PBEsol run on lanthanum nickel carbide (LaNiC2) [No. 38] finished: phonon-limited resistivity along the most conductive direction at 300 K = 62.11 μΩ cm, resistivity anisotropy ρ_max/ρ_min = 1.37, electron-phonon resistivity at 77 K in the Ziman approximation = 7.74 μΩ cm, temperature coefficient of the phonon-limited resistivity at 300 K = 0.424 % per K, Drude scattering time τ at 300 K = 6.5 fs, plasma frequency (PBEsol) = 3.18 eV
r2SCAN run on LiNbCo2 [No. 225], NSP calculation finished: volumetric mass density = 7.43 g/cm3, cohesive energy of the solid = 4.24 eV atom⁻¹, Fermi-level density of states = 0.30 per eV per atom
r2SCAN run on TiMoC [I-4m2] finished: elastic tensor component C33 = 258.1 GPa, elastic tensor component C44 = 91.03 GPa, Drude ħω_p (rms average over x, y and z) = 3.074 eV, bare in-plane plasma frequency ωp,ab = 3.050 eV, unscreened plasma frequency along c = 3.123 eV, product of resistivity and electron mean free path, averaged over directions = 16.62 10⁻¹⁶ Ω m²
r2SCAN run on Na5Ca3Mn2Se10 [No. 12] finished: volumetric mass density = 3.93 g/cm3, formation energy ΔEcp relative to the most competing phases = 82 meV atom⁻¹, cohesive energy of the solid = 3.48 eV atom⁻¹, Fermi-level density of states = 0.35 per eV per atom
r2SCAN run on LaIrSe3 [Pnma] finished: B0 = 83 GPa
rev-vdW-DF2 run on Zr2AgH2 [No. 139] finished: volumetric mass density = 7.22 g/cm3, formation energy ΔEcp relative to the most competing phases = 80 meV atom⁻¹, Fermi-level density of states = 0.68 per eV per atom
r2SCAN run on TaWVRu [No. 216] finished: elastic Debye temperature θD = 374.9 K
PBEsol run on CsInF4 [No. 38] finished: ΔHf = -2.65 eV atom⁻¹
MACE-MPA-0 (machine-learned potential) run on Pb4SSe2Te [No. 12] finished: cell volume per atom = 30.7 Å^3/atom
r2SCAN+rVV10 run on rhombohedral yttrium oxyfluoride [No. 166] finished: DOS effective mass of electrons mde = 5.27 mₑ, smallest principal value of the conduction-band effective mass tensor = 0.91 mₑ, energy separation to the next conduction band at the CBM = 1.78 eV, hole density-of-states effective mass = 8.68 mₑ, mh* along the lightest direction = 1.93 mₑ, energy separation between the highest and second-highest valence bands at the VBM k-point = 0.64 eV
r2SCAN run on Nb2WCN2 [P3m1] finished: ρ0λ along c = 75.28 10⁻¹⁶ Ω m²
r2SCAN run on Cs3ReO5 [Cmcm] finished: total magnetic moment per atom = 0.00 Bohr magnetons per atom
HSE06 run on ZnGaAsTe [No. 25] finished: computed minimum direct band gap = 1.43 eV
r2SCAN+rVV10 run on Na2MnN2 [No. 164] finished: maximum magnetic moment on an individual atom = 2.70 μB, magnetic polarization J = 0.41 T, magnitude of the spin polarization at the Fermi level = 22 %, ferromagnetic stabilization energy relative to the lowest competing magnetic order = 10.2 meV per magnetic atom
r2SCAN run on K4Li5Au [No. 139], NSP calculation finished: cell volume per atom = 39.4 Å^3/atom
PBEsol run on NbWMoNi [No. 216] finished: B0 = 247 GPa
HSE06+D3 run on TlNdSe2 [No. 166] (remark: 4f levels left out) finished: computed minimum direct band gap = 2.39 eV
GW (G0W0@PBEsol) run on lithium zirconium nitride (Li2ZrN2) [No. 164], +0.8% biaxial strain parallel to (0001) finished: computed smallest valence-to-conduction band gap at the same k-point = 3.434 eV
r2SCAN run on LiMgH3 [No. 161] (remark: without LO-TO splitting) finished: highest optical phonon frequency at Γ = 1430 cm-1
SevenNet-0 (machine-learned potential) run on tin selenide (SnSe), sheet finished: lowest Γ-point phonon frequency excluding acoustic modes (imaginary reported as negative) = 37.69 cm-1
r2SCAN run on Ir2MnSb [No. 139] finished: ΔHf = -0.20 eV atom⁻¹
PBEsol, quasi-harmonic to first order run on Ba4Sb3 [No. 220] finished: average linear thermal expansion coefficient at 300 K (PBEsol) = 17.4 ppm/K, linear thermal expansivity α averaged from 300 K to 1000 K using the PBEsol functional = 17.7 ppm/K, PBEsol Grüneisen parameter γ at 300 K = 1.46, PBEsol thermal pressure coefficient at 300 K = 1.55 MPa/K
r2SCAN+rVV10 run on KAuSe2 [No. 127] (remark: without LO-TO splitting) finished: highest optical phonon frequency at Γ = 227 cm-1 [observed: highest zone-centre phonon 231 cm⁻¹ (far-infrared absorption)]
EAM (force field) run on Cu2Al3 [No. 164], +1% biaxial strain parallel to (0001) finished: ΔE vs. the undeformed cell = 3.611 meV atom⁻¹, half-trace of the in-plane stress tensor (compression negative) = 4.217 GPa
r2SCAN run on Y4N2S3 [No. 166] finished: computed electronic band gap = 0.00 eV
WC run on AgCuRu [No. 156] finished: near-Fermi-level density of states (DOS, window half-width ≈ 0.2 eV) = 0.946 states/eV per atom, mean magnitude of the group velocity on the Fermi surface = 3.953 10⁵ m/s
r2SCAN run on AlSbO3 [No. 148] finished: total magnetic moment per atom = 0.00 Bohr magnetons per atom
r2SCAN run on Rb3Pt4Tl3 [No. 65] finished: volumetric mass density = 9.24 g/cm3, cohesive energy of the solid = 3.29 eV atom⁻¹, Fermi-level density of states = 0.28 per eV per atom
MACE-MPA-0 (machine-learned potential) run on ZrNbC2 [P4/nmm], 2 + 2 superlattice finished: B0 = 290 GPa
PBE run on c-boron nitride finished: directionally averaged hole effective mass (harmonic mean) = 0.502 mₑ
PBEsol run on InAl5N6 [No. 156], C_{N} center (site 4 of 6), with 5.56% carbon finished: net μ_spin per cell = 1.001 μB, largest local magnetic moment (spin contribution) = 0.249 μB
HSE06 run on CsSn2I4Cl [No. 140] finished: computed electronic band gap = 2.89 eV